Simulation summary

Calculations on monoclinic KFeS2 (potassium dithioferrate) (space group C2/c) (T/K = 300) with DFT (r2SCAN) yield a lattice thermal conductivity along the a axis within a single 100 nm grain of 0.90 W/(m K), a κ_L along b in a single 100 nm grain of 0.49 W/(m K) and a lattice thermal conductivity κ_L of an individual 100 nm crystallite along the c axis of 2.8 W/(m K). With MACE-MPA-0 (machine-learned potential), we obtain for trigonal Ca3Al3Sn2SbO14 (space group P321) a c44 of 32.20 GPa, a Poisson's ratio (Hill) of 0.384, a polycrystalline longitudinal sound velocity of 5.380 km/s, a transverse acoustic velocity v_T in polycrystalline form of 2.337 km/s and a θ_D from the mean sound velocity of 331.9 K. Calculations on Li8Ba3Ca3Si4N12 (space group P2) with an estimate of Ce³⁺'s light (PBEsol ΔSCF and a learned potential's force constants) yield a predicted Stokes shift ΔS of the Ce³⁺ activator of 0.28 eV and an estimated FWHM of each of the two Ce³⁺ emission bands at 300 K of 222 meV. Calculations on orthorhombic LuOsH5 (space group Cmcm) with DFT (r2SCAN) yield a mean Bader basin volume V_Bader of Lu of 13.2 Å³, a mean Bader basin volume V_Bader of Os of 17.1 Å³ and a mean Bader basin volume V_Bader of H of 5.6 Å³.